Computed values

Compound, Symmetry, Method, Isotropic modulus of rigidity [GPa], Young's modulus (isotropic average) [GPa], Isotropic Poisson ratio ν, C11 [GPa], C12 [GPa], C13 [GPa], experiment
Cr2AlC MAX phase, "P63/mmc, #194", RPBE, 125, 299, 0.196, 327, 64.1, 88.0, "shear modulus = 105 GPa (polycrystal, ultrasonic speeds of sound), Young's modulus = 282 GPa (polycrystal, parallel to compaction direction, sample density 4.94 g/cm3), Poisson's ratio = 0.2"
alunite (KAl3(SO4)2(OH)6), -, RPBE, 31.2, 72.3, 0.161, 138, 33.6, 9.0, -
hexagonal V2GeC, "P63/mmc, #194", DFT (PBEsol), 112, 282, 0.264, 316, 131, 148, -
orthorhombic CaZn2, "Imma, #74", BEEF-vdW, 21.3, 54.0, 0.268, 88.0, 13.3, 31.3, -
cubic TlCl, "Pm-3m, #221", PBE0, 8.87, 23.7, 0.333, 42.6, 14.2, 14.2, "shear modulus = 9.2 GPa, Young's modulus = 24 GPa, Poisson's ratio = 0.33, C11 = 40.3 GPa (single crystal), C12 = 15.3 GPa (single crystal)"
AlB2-type CrB2, "P6/mmm, #191", vdW-DF3-opt2, 193, 467, 0.208, 620, 145, 114, "shear modulus = 175 GPa (single crystal, 300 K, rectangular parallelepiped resonance), Young's modulus = 540 GPa, Poisson's ratio = 0.207 (300 K, Hill average of measured elastic constants), C11 = 583.7 GPa (single crystal, 300 K, rectangular parallelepiped resonance), C12 = 117.3 GPa (single crystal, 300 K, rectangular parallelepiped resonance), C13 = 119.7 GPa (single crystal, 300 K, rectangular parallelepiped resonance)"
ZnO, -, DFT-LDA, 42.8, 118, 0.378, 222, 138, 124, "shear modulus = 45 GPa (wurtzite), Young's modulus = 126 GPa (wurtzite, single crystal, average computed from measured stiffnesses), Poisson's ratio = 0.358 (hexagonal, 293 K, polycrystal average from single-crystal data), C11 = 209.7 GPa (single crystal), C12 = 118 GPa (wurtzite, single crystal), C13 = 105.1 GPa (single crystal)"
tetragonal zircon BiVO4, "I41/amd, #141", revTPSS, 36.2, 98.5, 0.360, 191, 43.4, 86.0, -